{"formula": "MnAuSb", "sg": "F-43m", "xc": "DFT-r2SCAN", "elastic constant C11 [GPa]": 104, "elastic constant C12 [GPa]": 78.9, "elastic constant C44 [GPa]": 33.6}
{"formula": "LiUFe4P4 (lithium uranium iron phosphide)", "sg": "Cmmm, no. 65", "xc": "TASK", "density of states N(E) averaged over approximately E_F ± 0.2 eV [states/eV per atom]": 0.610}
{"formula": "FeSn2(CN)6", "sg": "P-3, no. 147", "xc": "r2SCAN+rVV10", "effective mass of electrons [m0]": 2.20}
{"formula": "SrCaCrTiO6", "sg": "Pc, no. 7", "xc": "r2SCAN+U", "magnetic moment per atom [μB/atom]": 0.0}
{"formula": "Ti6Si2B", "sg": "P-62m", "xc": "DFT-r2SCAN", "average Bader charge of Ti [e]": 1.05, "average Bader charge of Si [e]": -2.04, "average Bader charge of B [e]": -2.24}
{"formula": "tetragonal Mg2TiO4", "case": "N_O, crystallographic site 8d, x/a = 0.26, y/b = 0.48, z/c = 0.98", "xc": "r2SCAN with HSE06 band edges", "remark": "further charges may be stable", "PL band width W(300 K) for electron capture by the 0 state [eV]": 0.78}
{"formula": "MoSi2-type Cr2Al", "case": "Ni_Cr, 1/18 substitution", "xc": "SCAN+rVV10", "remark": "doubtful: it includes the strain energy of another functional's geometry", "energy of substitution [eV]": -0.6}
{"formula": "K2TeO2F4", "sg": "I4/m", "xc": "DFT-r2SCAN", "rate of change of the band gap with pressure [meV/GPa]": 41.6, "computed slope of E_g versus the natural logarithm of volume [eV]": -0.75, "computed V(∂E_g^dir/∂V) [eV]": -0.56, "bulk modulus (K) [GPa]": 18.0}
{"formula": "RaSi6ON8", "sg": "Imm2, no. 44", "xc": "DFT-r2SCAN", "formation energy per atom [eV per atom]": -1.5}
{"formula": "cubic CoO", "sg": "Fm-3m, no. 225", "xc": "DFT-r2SCAN", "volume [Å3/atom]": 9, "observed": "volume 9.65 Å³/atom (diffraction)"}
{"formula": "Pd8Ge2Si", "sg": "C2/m, no. 12", "xc": "DFT-r2SCAN", "G [GPa]": 29, "Young's modulus (Y) [GPa]": 82}
{"formula": "Ta-Fe-Zn compound Ta4FeZn", "sg": "P4/mcc, no. 124", "xc": "r2SCAN + SOC", "orbital moment of Fe for c-axis magnetisation [μ_B]": 0.080, "orbital moment per Fe atom (M ∥ a) [μ_B]": 0.029}